Simulation summary

[r2SCAN] Li3Tc2O6 (space group C2/m, monoclinic): V_zz at the Tc nucleus = -4.76 ×10²¹ V/m², EFG asymmetry (Tc) = 0.88, size of the Tc NMR quadrupolar coupling C_Q = 14.8 MHz, highest nuclear quadrupole resonance frequency of technetium = 2.31 MHz
[r2SCAN] Ba2LaNb5O15 (space group P4/mbm, tetragonal): avg. Bader charge (Ba) = 1.65 e, avg. Bader charge (La) = 2.17 e, avg. Bader charge (Nb) = 2.76 e, avg. Bader charge (O) = -1.29 e
[r2SCAN] Cs4KHg3F12 (space group Im-3m): bulk elastic modulus = 44 GPa
[MS2] CsAuSe (space group Cmcm, orthorhombic): electron band mass = 0.39 m0
[r2SCAN] pyrite-type RhSe2: minimum rhodium–selenium bond distance d_min = 2.51 Å
[r2SCAN+rVV10] Na4LiBi5 (space group P4/mmm, tetragonal): average Bader volume per Na atom = 10.2 Å³, average Bader volume per Li atom = 4.2 Å³, average Bader volume per Bi atom = 44.8 Å³
[r2SCAN] Ba3ZnSi3 (space group Imm2, orthorhombic): Ba 5d contribution to N(E_F) in states per eV per Ba atom = 0.31, Zn 3d contribution to N(E_F) in states per eV per Zn atom = 0.002, Si 3p contribution to N(E_F) in states per eV per Si atom = 0.088
[LDA] Pb4SSe3 (space group C2/m, monoclinic): arithmetic mean of the Voigt and Reuss shear moduli = 34.66 GPa, Young's modulus E in the Hill approximation = 87.29 GPa, isotropic Poisson ratio (VRH) = 0.259, longitudinal sound velocity v_l (polycrystalline) = 3.514 km/s, shear sound speed (polycrystalline) = 2.004 km/s, elastic Debye temperature θ_D = 222.7 K
[HSE06] CaPo (space group Fm-3m): calculated band gap E_g = 2.13 eV
[r2SCAN] Ti2NbIn (space group P4/mmm, tetragonal): E_form = -0.20 eV per atom
[r2SCAN] CsCl-type HfRh: atomic volume = 17.1 Å3/atom [lab value: volume 16.80 Å³/atom (diffraction)]
[r2SCAN+rVV10 with HSE06 band edges] SiSe2 (space group I-42d), O on Se's site: zero-phonon line (ZPL) for hole capture at q = -2 = 2.92 eV, Franck–Condon relaxation energy on hole trapping by the -2 charge state = 0.59 eV, average phonon energy for hole capture in charge state -2 = 25 meV, Huang–Rhys factor (lower bound) for hole capture in the -2 charge state = 23.9, classical NMP hole-capture barrier (initial charge state -2) = 2.27 eV, peak emission energy E_em for hole capture at charge -2 (if radiative) = 2.32 eV
[PBEsol with spin–orbit coupling] Ta2GaC MAX phase (space group P63/mmc, hexagonal): v_F,rms = 0.54 ×10⁶ m/s, ħω_ln = 19 meV, coupling-weighted RMS phonon energy = 34 meV, λ⟨(ħω)²⟩ = 470 meV², phonon energy ħω where cumulative λ(ω) reaches λ/2 = 18 meV, ħω_max = 85 meV
[r2SCAN+rVV10] SrPd2Sn4 (space group Cmcm, orthorhombic): bulk elastic modulus = 73 GPa
[rVV10] 1T-HfTe2 (space group P-3m1): longitudinal wave velocity v_l = 2.70 km/s, speed of sound (shear) = 1.60 km/s, characteristic Debye temperature Θ = 163 K
[r2SCAN with spin–orbit coupling] MnAg4Au5 (space group P4/mmm): magneto-crystalline anisotropy energy density K_MCA = -2.06 MJ/m³, magnetic anisotropy energy (MAE) = -2.2 meV per magnetic atom
[vdW-DF] TiIr2 (100) surface (space group Cmmm, orthorhombic), 7.7 Å thick film: density of states N(E) averaged over approximately E_F ± 0.2 eV = 0.933 states/eV per atom
[WC] scheelite-type CaMoO4 (space group I41/a), Lu substituting for Ca, 12.5% Lu (remark: doubtful: the moment doesn't fit the electron count, so bands are partly filled on this k-mesh): net spin magnetic moment per cell = 0.865 μB, maximum local spin moment = 0.250 μB
[r2SCAN+rVV10] TlSrSeCl (space group R3m, rhombohedral): splitting of the top two valence bands = 0.37 eV
[r2SCAN] CaZn5 (space group P6/mmm, hexagonal): thermal expansion coefficient along the a axis at room temperature = 24.0 ×10⁻⁶ K⁻¹, α_b (300 K) = 24.0 ×10⁻⁶ K⁻¹, lattice thermal expansion coefficient (1/c)(dc/dT) at room temperature = 16.0 ×10⁻⁶ K⁻¹
[r2SCAN] β-Si3N4, Ge-Si pair (Ge_Si–Si_N) (remark: some electrons of Ge_Si–Si_N(-3) may be the host's own; Ge_Si–Si_N can rearrange into a lower defect): metastable ε(2-/3-) − E_v = 4.55 eV
[r2SCAN with spin–orbit coupling] Ti3FeAl3Si2 (space group P-62m, hexagonal): orbital moment of Ti for c-axis magnetisation = -0.004 μB, orbital moment per Ti atom (M ∥ a) = -0.004 μB
[r2SCAN] RbNa(SH)2 (space group I4/m, tetragonal): electron density-of-states effective mass = 0.37 m0, effective DOS N_c (T = 300 K) = 5.7e+18 cm^-3, gap to the next-higher conduction band = 1.43 eV, hole eff. mass = 2.3 m0, m_h* (DOS) = 4.0 m0, N_v at room temperature = 2e+20 cm^-3
[r2SCAN+rVV10] Ir(001) on a ZrO2(101) (tetragonal zirconia structure) substrate: interface spacing = 1.56 Å
[r2SCAN+rVV10 with HSE06 band edges] Ge4TeSe3 (space group R3m, rhombohedral), Ge vacancy defect, 9b lattice site, (x, y, z) = (0.16, 0.84, 0.33), growth limit where this defect forms most easily (remark: Its formation energy is below zero at every Fermi level, so either the crystal takes up this defect in bulk, or a competing phase that would limit it isn't listed): energy of defect formation with the Fermi level at the gap centre = -0.53 eV
[r2SCAN] Cs6NbF12 (space group R-3, rhombohedral): E_form = -2.92 eV per atom
[r2SCAN+rVV10] TaAs(001) (I41md) deposited on NdTe(100) (Fm-3m): shortest nearest-neighbour distance across the interface = 2.80 Å
[r2SCAN+rVV10 with HSE06 band edges] P63/mmc Re(10-10) on P-4m2 InGaSb2(100) [zincblende (110)] (remark: this method failed a lab check: a barrier's change between two metals on one substrate): electron barrier height = -0.100 eV, hole barrier height = 0.213 eV
[HSE06] AlGa2NAs2 (space group Imm2, orthorhombic), uniaxial strain ∥ [100]: +0.75%: calculated lowest direct bandgap = 0.483 eV
[r2SCAN+rVV10 shifted to the HSE06 gap] YbAtF (space group P4/nmm, tetragonal): index of refraction at 589 nm for light polarized perpendicular to the c-axis = 2.18, refractive index at 589 nm for light polarized along c = 2.05
[HSE06] K4CdZnSn2 (space group Cm, monoclinic) (remark: doubtful: it includes the strain energy of another functional's geometry): energy per atom referenced to the C2/m-ordered phase with 100% unlike pairs = -0.376 meV/atom
[r2SCAN] K2YPuO4 (space group P2/m, monoclinic): E_hull = 5 meV/atom, atomisation energy per atom = 5.42 eV per atom, D_calc = 5.91 g/cm³, formation energy with SOC = -2.854 eV per atom